{"formula": "B2C4Ca", "sg": "No. 38", "xc": "r²SCAN", "energy of formation [eV per atom]": -0.3}
{"formula": "MoSSe", "sg": "No. 187", "case": "neutral vacant Mo site (next to 6 S), biaxial ε_∥ = +0.8% on (0001), 24 atoms/cell", "xc": "HSE", "remark": "doubtful: the moment doesn't fit the electron count, so bands are partly filled on this k-mesh", "net spin moment of the cell [μB]": 1.5, "largest spin moment on one atom [μB]": 0.190}
{"formula": "Na3VOS3", "sg": "Cmc21", "case": "gap: HSE06, wavelength: 589, thickness: 500", "xc": "r2SCAN+rVV10 with independent particles and HSE06's gap, where absorption reaches 1 per μm", "remark": "by direct transitions alone, 0.10 eV above the indirect gap", "photon energy at which absorption reaches 1 per μm [eV]": 2.96}
{"formula": "ordered LiGa0.5Al0.5Te2", "sg": "No. 82", "xc": "r²SCAN", "density [g/cm³]": 4.28, "energy above competing phases [meV/atom]": 1, "cohesive energy [eV/atom]": 3.13}
{"formula": "AsGa3N2", "sg": "No. 156", "xc": "GGA-PBEsol", "resistivity times mean free path, ρλ (along c) [10⁻¹⁶ Ω m²]": 72.25}
{"formula": "As2Mn4Zr", "sg": "No. 136", "case": "double counting: fixed, kelvin: 600", "xc": "PBEsol+DMFT at 600 K with a fixed double counting, paramagnetic", "paramagnet's gap by DMFT [eV]": 0.0, "mass enhancement by DMFT": 5.0, "electronic heat capacity coefficient γ by DMFT, per formula unit [mJ/(mol K²)]": 114.1, "paramagnet's largest lasting local moment along one axis by DMFT [μB]": 2.2, "largest instantaneous local moment along one axis by DMFT [μB]": 2.86}
{"formula": "Cl6Co2Mg", "sg": "No. 58", "xc": "r2SCAN+U+rVV10", "largest atomic moment [μB]": 2.67, "magnetisation [T]": 0.00, "lead of parallel spins over the best other order [meV per magnetic atom]": -15}
{"formula": "F6KNaSi", "sg": "No. 146", "xc": "HSE", "computed band gap [eV]": 9.5}
{"formula": "nickeline (NiAs)", "sg": "P63/mmc", "case": "-1% biaxial strain in the (11-20) plane", "xc": "GGA-PBE", "volume [Å³ per atom]": 14, "expt.": "unstrained NiAs (P63/mmc): volume 14.07 Å³/atom (diffraction)"}
{"formula": "Si: the Si(001) surface with 1 Ga and 3 H added, structure ef8fbf", "xc": "r²SCAN", "energy from the start [eV]": -0.17}
{"formula": "CHf4Ti2Tl", "sg": "No. 160", "xc": "the learned potential PET-MAD, at its own relaxed structure and not DFT's", "volume in a learned potential, at its own relaxed structure [Å³ per atom]": 18.94, "formation energy in a learned potential, at its own relaxed structures [eV per atom]": -0.308, "energy above rivals in a learned potential, at its own relaxed structures [meV per atom]": 57}
{"formula": "K2Ca(CO3)2", "sg": "R-3m", "xc": "r²SCAN", "electronic permittivity": 2.47, "lowest optical vibration [cm⁻¹]": 69, "highest vibration at Γ, with the longitudinal shift [cm⁻¹]": 1558, "polar coupling factor 1/ε∞ − 1/ε0": 0.252}
{"formula": "O3-NaRhO2", "sg": "R-3m", "case": "-1.5% biaxial strain in the (0001) plane", "xc": "GGA-PBEsol", "mean electron mass [electron masses]": 0.79}
{"formula": "BaGe", "sg": "No. 63", "xc": "r²SCAN", "density of states within about 0.2 eV of the Fermi level [states/eV per atom]": 0.228, "Drude plasma energy (mean over directions) [eV]": 1.835, "resistivity times mean free path, ρλ (mean over directions) [10⁻¹⁶ Ω m²]": 70.14}
{"formula": "Cs3GdS6", "sg": "No. 155", "xc": "GGA-PBE", "net moment [μB per atom]": 0.7}
{"formula": "Ba3Nb2O8", "sg": "R-3m", "xc": "r²SCAN", "computed least direct gap [eV]": 2.98}